Calculated properties

Within hybrid DFT (HSE06), Ca2RuN2 in I4/mmm, #139 (remark: doubtful: it includes the strain energy of another functional's geometry) is found to have a ΔHf of -0.6 eV/atom.

Tl2BaCr2O8 in R-3m was studied in r2SCAN + spin-orbit coupling, where its spin splitting ΔEVB equals 0.00 meV, its coefficient α of the SOC-induced valence-band spin splitting equals 0.00 eV Å, its spin splitting of the conduction band equals 0.00 meV and its coefficient α of the linear-in-k spin splitting in the conduction band equals 0.00 eV Å.

AgTiF5 in Immm was studied in r2SCAN + spin-orbit coupling, where its intrinsic charge-carrier density (ni, 900 K) equals 2.2e+16 cm^-3.

Within DFT (r2SCAN), Ca3HfTa3N8 in R-3m is found to have an interband contribution to ε2 at 3 eV of 9.6 and an interband contribution to ε2 at 5 eV of 3.3.

Within r2SCAN+U+rVV10, Rb2MnCl4F2 in I4/mmm, #139 is found to have a conduction-band density-of-states effective mass of 6.8 m_e, a Nc at room temperature of 4.4e+20 cm^-3, an energy offset of the next same-spin conduction band of 0.76 eV, a mh of 1.4 m_e, a mdh* of 2.9 m_e and a Nv at room temperature of 1.2e+20 cm^-3.

The (001) face of Ni6AuZn5 in P2/m, #10 (18.7 Å slab) was studied in r2SCAN+rVV10, where its calculated Eg equals 0.0 eV.

Within r2SCAN+rVV10 with HSE06 band edges, Fd-3m C(100) on Cmc21 Si2N2O(110) is found to have a valence-band edge of C above that of Si2N2O of 1.13 eV and a conduction-band edge of C above that of Si2N2O of -0.21 eV.

TiNiAs in P-62m, #189 was studied in DFT (r2SCAN), where its antiferromagnetic-to-paramagnetic transition temperature equals 332 K, its TMF equals 407 K, its θCW equals 107 K, its magnon bandwidth equals 328 meV and its maximum magnon velocity v_max equals 77 km s⁻¹.

Mg2IrBi in P4/mmm, #123 was studied in DFT (r2SCAN), where its spectral width of the hyperbolic regime equals 0.00 eV and its interband ε2 averaged over 800–2500 nm equals 19.

C4H12N6O3 in P-1, #2 was studied in r2SCAN+rVV10, where its V/N equals 8 Å^3/atom. Measurements on C4H12N6O3 (P-1) find a volume of 9.00 Å³/atom (184 K, diffraction).

Ca2InSn in P4/mmm, #123 was studied in DFT (r2SCAN), where its interband contribution to ε2 at 0.5 eV equals 38, its interband contribution to ε2 at 0.75 eV equals 24, its interband contribution to ε2 at 1 eV equals 21, its interband contribution to ε2 at 1.25 eV equals 23, its interband contribution to ε2 at 1.5 eV equals 16 and its interband contribution to ε2 at 2 eV equals 8.8.

Within DFT (r2SCAN), Sr2AlRuO6 in Fm-3m, #225 is found to have a V/N of 11 Å^3/atom.

Within DFT (r2SCAN), strontium nitrate in Pa-3, #205 is found to have a r2SCAN Eg w/o SOC of 4.40 eV.

Within DFT (r2SCAN), YAlIrO6 in P-31c, #163 is found to have a maximum spin moment within an atomic sphere of 1.11 Bohr magnetons.

A neutral Si vacancy (next to 4 Si) in Ge3Si5 in I-42m, #121 (64-site supercell, μ_Ge at the Ge-rich limit) was studied in TPSS (remark: doubtful: it includes the strain energy of another functional's geometry), where its defect formation energy equals 3.4 eV.

Within DFT (r2SCAN), CaCoNi in Imma, #74 is found to have an unscreened Drude plasma energy of 3.75 eV, a lowest principal unscreened plasma frequency of 3.51 eV, a lowest volume plasmon energy Ep of 9.44 eV, a plasmonic FOM (−Re ε/Im ε) at 633 nm of 0.40, an absorptance averaged over the solar spectrum in the opaque limit of 40 % and a visible light transmittance of a 10 nm film of 27 %.